DFT results

* CoInTiS<sub>3</sub> in P2<sub>1</sub>/m: r2SCAN energy above the convex hull 73 meV/atom, cohesive energy E<sub>c</sub> 4.39 eV per atom, D<sub>calc</sub> 4.29 g/cm3
* La<sub>3</sub>ScMg<sub>2</sub> in Cmmm: r2SCAN EFG V<sub>zz</sub> (Sc) 1.87 ×10²¹ V/m², electric field gradient asymmetry η at the scandium nucleus 0.18, absolute value of the nuclear quadrupole coupling constant of scandium 9.92 MHz, highest Sc NQR frequency 2.12 MHz
* Ni12CuGe3 in P4/mmm: r2SCAN mean formation energy of a set of vacancies 1.14 eV
* SrYAg<sub>2</sub> in P4/mmm: r2SCAN CIELAB lightness L* 67, colour parameter a* 3, b* value -3, chroma C* 4
* InMo<sub>3</sub>Te<sub>3</sub> in P6<sub>3</sub>/m: r2SCAN+rVV10 number of electrons in occupied 5s states per In atom 1.9, centre of gravity of the occupied In 5s states with respect to the Fermi energy -4.26 eV, number of electrons in occupied 5p states per In atom 1.1, number of electrons in occupied 4d states per Mo atom 5.2, centre of gravity of the occupied Mo 4d states with respect to the Fermi energy -3.06 eV, number of electrons in occupied 5s states per Te atom 1.7
* (100)-oriented zinc-blende BP surface in F-43m, terminated by a half-occupied layer of P over B, from the bulk band edges: r2SCAN surface ionization energy 5.95 eV
* V<sub>2</sub>CoNi<sub>5</sub> in Pbam: r2SCAN cell volume per atom 10.9 A^3/atom
* IrNi<sub>2</sub>Ag in R-3m: HSE06 formation enthalpy 0.26 eV per atom
* Ti<sub>2</sub>CoIrSb<sub>2</sub> in Pm: r2SCAN energy above the convex hull 19 meV/atom, cohesive energy E<sub>c</sub> 5.16 eV per atom, D<sub>calc</sub> 9.06 g/cm3, ΔE<sub>f</sub> with SOC -0.771 eV per atom
* Au2GeSe3 in Imm2: r2SCAN-L density of states within about 0.2 eV of the Fermi energy 0.288 states/eV per atom
* Mg8Rh2Au in C2/m: r2SCAN (remark: metallic, and in good metals electrons carry most of the heat) K/μ 2.43, v<sub>l</sub> 4.51 km/s, shear sound velocity 2.33 km/s, average sound velocity 2.60 km/s, θ<sub>D</sub> 296 K, minimum lattice thermal conductivity 0.74 W m-1 K-1
* C14H11ClN2O in P-1: r2SCAN + spin-orbit coupling spin splitting of the valence band 0.00 meV, linear-in-k valence-band spin-splitting parameter 0.00 eV Å, spin splitting Δ<sub>CB</sub> 0.00 meV, spin-splitting coefficient α for conduction electrons 0.00 eV Å
* cubic Li<sub>2</sub>S (110) on top of cubic Ge (110), fit 3: r2SCAN+rVV10 ideal work of separation 0.893 J/m², shortest distance across the interface 2.45 Å, dipole potential step across the interface -1.65 eV
* MnRh<sub>4</sub>Ga<sub>3</sub> in R-3m: r2SCAN (remark: metallic, and in good metals electrons carry most of the heat) K/μ 2.18, v<sub>l</sub> 5.66 km/s, shear sound velocity 3.02 km/s, average sound velocity 3.37 km/s, θ<sub>D</sub> 421 K, minimum lattice thermal conductivity 1.1 W m-1 K-1
* Sc6AgIn5 in Cmmm: r2SCAN number of electrons in occupied 5p states per In atom 2.5, centre of gravity of the occupied In 5p states with respect to the Fermi energy -2.43 eV
* Y<sub>4</sub>InSnN<sub>2</sub> in P-6m2: r2SCAN computed electronic band gap E<sub>g</sub> with SOC included 0.00 eV
* W<sub>3</sub>MoTe<sub>6</sub>Se<sub>2</sub> in P-6m2, at 600 K: r2SCAN+rVV10 median mean free path of heat-carrying phonons 60 nm, median group velocity v<sub>g</sub> of the heat carriers 2.2 km/s, median relaxation time τ of the heat carriers 24 ps
* manganese dicyanamide (MnC4N6): r2SCAN C<sub>11</sub> 6.4 GPa, C<sub>12</sub> 5.2 GPa, C<sub>13</sub> 8.7 GPa, C<sub>22</sub> 13.9 GPa, C<sub>23</sub> 12.9 GPa, C<sub>33</sub> 113 GPa
* GeI<sub>2</sub> in P6<sub>3</sub>mc: rev-vdW-DF2 cell volume per atom 35.7 A^3/atom; vs measured: GeI2 (P-6m2): volume 32.94 Å³/atom (diffraction)
* RbMgCuSe<sub>2</sub> in Cmme: HSE06 (remark: doubtful: it includes the strain energy of another functional's geometry) formation enthalpy -1.09 eV per atom
* (110)-oriented ScHf<sub>4</sub>Zn<sub>5</sub> surface in P4/mmm, 9.2 Å film: HSE06 density of states within about 0.2 eV of the Fermi energy 0.564 states/eV per atom
* Rb<sub>3</sub>Tb<sub>2</sub>TmTe<sub>6</sub> in C2/m: r2SCAN+rVV10 cell volume per atom 36.5 A^3/atom
* Hf<sub>4</sub>N<sub>5</sub> in I4/m: r2SCAN elongation of the equilibrium crystal shape 1.01, flatness of the equilibrium crystal habit 1, dominant facet family's share of the equilibrium crystal shape (ECS) area 61.1 %, weighted surface energy of the Wulff shape 1.43 J/m², formation energy ΔE<sub>f</sub> for a 5 nm crystallite -1.693 eV per atom, equilibrium morphology sphericity 0.83
* Cu<sub>3</sub>VSTe<sub>3</sub> in R3m: PET-OMAD-S+D3(BJ) (machine-learned potential) c<sub>44</sub> 17.32 GPa, highest zone-center phonon frequency of the computed cell 406.4 1/cm, VRH Poisson's ratio 0.302, longitudinal wave velocity of the polycrystalline aggregate 3.301 km/s, transverse acoustic velocity v<sub>T</sub> in polycrystalline form 1.758 km/s, Debye temperature (elastic) 210.1 K
* ZnMoF<sub>6</sub> in P-31c: r2SCAN+U average QTAIM charge of Zn 1.57 e, average QTAIM charge of Mo 2.66 e, average QTAIM charge of F -0.71 e
* α-BiNbO<sub>4</sub> (010) on top of SiO<sub>2</sub> (101) [P4<sub>1</sub>2<sub>1</sub>2]: r2SCAN+rVV10 shortest distance across the interface 1.60 Å
* Rb2Cu2SeS in Amm2: r2SCAN+rVV10 electron effective mass m<sub>e</sub>* along the a direction 0.17 m_e, effective mass of electrons along the crystallographic c axis 1.1 m_e, electron m* (∥ b) 1.2 m_e
* Y3Ru2Ga3 in Cmcm: r2SCAN width of the hyperbolic region 0.00 eV, interband ε<sub>2</sub> averaged over 800–2500 nm 35
* Er3NiGaS7 in P63: HSE06 (remark: 4f levels left out) computed energy gap 2.84 eV
* BaSr<sub>12</sub>Ag<sub>6</sub> in Im-3: r2SCAN (remark: metallic, and in good metals electrons carry most of the heat) K/μ 2.13, v<sub>l</sub> 2.61 km/s, shear sound velocity 1.40 km/s, average sound velocity 1.57 km/s, θ<sub>D</sub> 134 K, minimum lattice thermal conductivity 0.25 W m-1 K-1
* Y<sub>5</sub>Bi<sub>3</sub> in Pnma: r2SCAN+rVV10 number of electrons in occupied 4d states per Y atom 2.1, centre of gravity of the occupied Y 4d states with respect to the Fermi energy -1.85 eV, number of electrons in occupied 6s states per Bi atom 1.6, centre of gravity of the occupied Bi 6s states with respect to the Fermi energy -11.47 eV, number of electrons in occupied 6p states per Bi atom 3.8, centre of gravity of the occupied Bi 6p states with respect to the Fermi energy -3.08 eV
* TiS<sub>3</sub> in P2<sub>1</sub>/m: HSE06 + spin-orbit coupling intrinsic S at T = 600 K (DOS scattering model) 93 uV/K, intrinsic S at T = 900 K (DOS scattering model) 79 uV/K